DFT results

| Compound | Symmetry | Method | Plasma frequency [eV] | Rms Fermi velocity [×10⁵ m/s] | Resistivity times mean free path [×10⁻¹⁶ Ω m²] | Lowest plasma frequency [eV] | Highest plasma frequency [eV] | Resistivity times mean free path along best axis [×10⁻¹⁶ Ω m²] | measured |
|---|---|---|---|---|---|---|---|---|---|
| 4H-NbSe2 | P-6m2 | r²SCAN+rVV10 | 1.42 | 2.25 | 66.7 | 0.93 | 1.61 | 50.0 | NbSe2 (P63/mmc): plasma energy 2.71 eV (in the basal plane, conductivity sum rule to 8) |
| MgTi₂ | Cmcm, orthorhombic | r2SCAN meta-GGA | 1.28 | 1.79 | 57.9 | 1.01 | 1.44 | 48.1 | - |
| Zr₉C₂N₄ | P3̄c1, trigonal | r2SCAN meta-GGA | 2.46 | 2.13 | 19.7 | 2.43 | 2.53 | 19.7 | - |
| Fe₂Rh₅Al | Pbam, orthorhombic | r2SCAN meta-GGA | 3.11 | 2.94 | 16.6 | 2.83 | 3.47 | 14.0 | - |
| ScPdSb | P63mc | r2SCAN meta-GGA | 1.10 | 2.72 | 181 | 0.77 | 1.23 | 170 | - |
| TaRhAu | Imm2, orthorhombic | r2SCAN meta-GGA | 3.47 | 4.33 | 18.8 | 2.56 | 4.37 | 10.9 | - |
| Rh₄Zn₂GaSn | P4/mmm, tetragonal | r2SCAN meta-GGA | 4.83 | 9.11 | 21.4 | 4.70 | 4.90 | 20.9 | - |
| Ni5Pt | P-62m | r2SCAN meta-GGA | 5.61 | 3.14 | 6.93 | 5.42 | 5.70 | 6.22 | - |
| YGaSi | P6₃/mmc, hexagonal | r2SCAN meta-GGA | 2.76 | 5.50 | 37.9 | 2.37 | 2.93 | 34.7 | - |
| CaMg₂Zn₆ | Immm, orthorhombic | r2SCAN meta-GGA | 5.66 | 8.64 | 14.6 | 5.34 | 6.19 | 13.6 | - |
| BaCu₂As₄ | Fddd, orthorhombic | r2SCAN meta-GGA | 2.13 | 3.92 | 45.4 | 2.06 | 2.19 | 42.6 | - |
| HfCu₃Si₂ | C2/m, monoclinic | r2SCAN meta-GGA | 3.94 | 5.95 | 19.8 | 3.56 | 4.27 | 17.2 | - |